{"compound": "cubic CrRh₂Sn", "space_group": "#225", "method": "hybrid DFT (HSE06)", "calculated band gap [eV]": 0.00}
{"compound": "triclinic C₅H₁₀N₂NiO₈", "space_group": "#2", "method": "hybrid DFT (HSE06)", "calculated band gap [eV]": 4.90}
{"compound": "orthorhombic Ba₇Te₅Se", "space_group": "#63", "method": "hybrid DFT (HSE06)", "calculated band gap [eV]": 0.00}
{"compound": "Mg3MnCoNi", "space_group": "F-43m", "method": "DFT (r2SCAN)", "calculated band gap [eV]": 0.00}
{"compound": "orthorhombic NpTeI", "space_group": "#59", "method": "hybrid DFT (HSE06)", "calculated band gap [eV]": 1.87}
{"compound": "triclinic Ca₂Ti₅O₉", "space_group": "#1", "method": "r2SCAN+U", "calculated band gap [eV]": 0.50}
{"compound": "tetragonal Mo₅IrAl₂", "space_group": "#115", "method": "HISS", "calculated band gap [eV]": 0.00}
{"compound": "orthorhombic YAuOTe", "space_group": "#67", "method": "evGW0@PBEsol", "calculated band gap [eV]": 0.53}
{"compound": "orthorhombic ZnSiO₃", "space_group": "#51", "method": "vdW-DF-C09", "calculated band gap [eV]": 2.84}
{"compound": "AgNO3", "space_group": "P21212", "method": "hybrid DFT (HSE06)", "calculated band gap [eV]": 3.86}
{"compound": "monoclinic AlTaO₄", "space_group": "#12", "method": "hybrid DFT (HSE06)", "calculated band gap [eV]": 5.78}
{"compound": "tetragonal CuMgF₄", "space_group": "#140", "method": "hybrid DFT (HSE06)", "calculated band gap [eV]": 5.40}
{"compound": "orthorhombic ScPTe", "space_group": "#62", "method": "hybrid DFT (HSE06)", "calculated band gap [eV]": 0.10}
{"compound": "rhombohedral SrMgCuZn", "space_group": "#160", "method": "WC", "calculated band gap [eV]": 0.00}
{"compound": "tetragonal GaP", "space_group": "#136", "method": "hybrid DFT (HSE06)", "calculated band gap [eV]": 1.87, "expt.": "GaP (phase not stated): band gap 2.25 eV (300 K, thermal band gap)"}
{"compound": "orthorhombic Cs₄H₂BrF", "space_group": "#74", "method": "hybrid DFT (HSE06)", "calculated band gap [eV]": 4.08}
{"compound": "Fr2CoSe2", "space_group": "Ibam", "method": "hybrid DFT (HSE06)", "calculated band gap [eV]": 2.79}
{"compound": "rhombohedral YAg₃Se₃", "space_group": "#148", "method": "hybrid DFT (HSE06)", "calculated band gap [eV]": 1.61}
{"compound": "BaSrZn2Si2", "space_group": "P-3m1", "method": "hybrid DFT (HSE06)", "calculated band gap [eV]": 0.00}
{"compound": "rhombohedral CaHgO₂", "space_group": "#166", "method": "hybrid DFT (HSE06)", "calculated band gap [eV]": 1.84}
{"compound": "tetragonal CsRbGeCl₄", "space_group": "#107", "method": "hybrid DFT (HSE06)", "calculated band gap [eV]": 2.15}
{"compound": "trigonal HfZrCTe", "space_group": "#164", "system": "(11-20) surface plane, 3.5 Å thick film", "method": "hybrid DFT (HSE06)", "calculated band gap [eV]": 0.00}
{"compound": "Fe3Ni", "space_group": "P4/mmm", "method": "MS0", "calculated band gap [eV]": 0.00}
{"compound": "orthorhombic HgSO₄", "space_group": "#31", "method": "HSE06+D3", "calculated band gap [eV]": 3.33, "expt.": "band gap 4.13 eV (298 K, UV-Vis-NIR transmittance)"}
{"compound": "trigonal ordered In₀.₅Al₀.₅As₀.₂₅P₀.₇₅", "space_group": "#156", "method": "hybrid DFT (HSE06)", "calculated band gap [eV]": 1.69}
{"compound": "orthorhombic TlOCl", "space_group": "#59", "method": "r2SCAN+D4", "calculated band gap [eV]": 1.11}
{"compound": "Dy3TmS6", "space_group": "R-3", "method": "r2SCAN+rVV10", "remark": "4f levels left out", "calculated band gap [eV]": 3.01}
{"compound": "tetragonal Ba₃Ti₂O₆", "space_group": "#139", "method": "hybrid DFT (HSE06)", "calculated band gap [eV]": 0.00}
{"compound": "orthorhombic Fr₂TlAs", "space_group": "#38", "method": "hybrid DFT (HSE06)", "calculated band gap [eV]": 0.49}
{"compound": "monoclinic Sr₂Sc₂O₅", "space_group": "#12", "system": "at 10 GPa", "method": "hybrid DFT (HSE06)", "calculated band gap [eV]": 4.87}
{"compound": "VNi6Rh", "space_group": "Amm2", "method": "DFT (r2SCAN)", "calculated band gap [eV]": 0.00}
{"compound": "orthorhombic Cu(SO₂)₂(PF₆)₂", "space_group": "#43", "method": "hybrid DFT (HSE06)", "calculated band gap [eV]": 4.34}